{"compound": "RhCuAl2", "space_group": "Pmmm, #47", "system": "constrained to the AgCuAl2 lattice", "method": "PBEsol+DMFT", "electronic heat capacity coefficient γ [mJ/(mol K²)]": 3.328}
{"compound": "BaFeRhP2", "space_group": "I-4m2", "system": "+1% uniaxial strain along [001]", "method": "PBEsol+DMFT", "electronic heat capacity coefficient γ [mJ/(mol K²)]": 5.500}
{"compound": "Sr4CoFeN4", "space_group": "P21/m", "method": "PET-OMat, harmonic, at constant volume, on a structure that the potential relaxed and DFT didn't", "harmonic heat capacity at 298 K by a learned potential [J/(mol K)]": 215}
{"compound": "erbium manganite (ErMnO3)", "space_group": "Pnma, #62", "method": "r2SCAN+U", "isochoric heat capacity (50 K) [J/(mol K)]": 15.0, "isochoric heat capacity (100 K) [J/(mol K)]": 39.0, "isochoric heat capacity (200 K) [J/(mol K)]": 77.5, "isochoric heat capacity (298 K) [J/(mol K)]": 97.5, "isochoric heat capacity (600 K) [J/(mol K)]": 116.5, "isochoric heat capacity (1000 K) [J/(mol K)]": 121.5, "experiment": "ErMnO3 (P63cm): heat capacity 104.8 J/(mol K) (298 K)"}
{"compound": "dipotassium peroxide (K2O2)", "space_group": "Cmce, #64", "method": "r2SCAN", "vibrational entropy (50 K) [J/(mol K)]": 9.6, "vibrational entropy (100 K) [J/(mol K)]": 35.6, "vibrational entropy (200 K) [J/(mol K)]": 82.8, "vibrational entropy (298 K) [J/(mol K)]": 116.4, "vibrational entropy (600 K) [J/(mol K)]": 180.8, "vibrational entropy (1000 K) [J/(mol K)]": 230.8}
{"compound": "CrPt4Zn", "space_group": "P4/mmm", "method": "PBEsol+DMFT", "remark": "not the ground state", "electronic heat capacity coefficient γ [mJ/(mol K²)]": 22.866}
{"compound": "hexagonal Li2O2", "space_group": "P63/mmc", "method": "r2SCAN", "density at 300 K [g/cm³]": 2.31, "static bulk modulus [GPa]": 80, "bulk modulus at 0 K [GPa]": 74, "bulk modulus at 300 K [GPa]": 71, "heat capacity at constant pressure at 300 K [J/(mol K)]": 76.8, "specific heat at 300 K [J/(g K)]": 1.68, "experiment": "density 2.31 g/cm³, bulk modulus 94.77 GPa (powder, synchrotron XRD in a diamond anvil cell to 57 GPa), heat capacity 70.6 J/(mol K) (298 K)"}
{"compound": "Sr2Co(BO3)2", "space_group": "C2/m, #12", "method": "harmonic phonons (r2SCAN+U, with PBEsol+U's Born charges)", "ratio of the lowest phonon gap's upper edge to its lower (1 if there is no gap) by r2SCAN+U": 1.41, "zero-point energy by r2SCAN+U [meV per atom]": 85.6, "vibrational entropy at 298 K by r2SCAN+U [J/(mol K)]": 206, "harmonic heat capacity at 298 K by r2SCAN+U [J/(mol K)]": 189}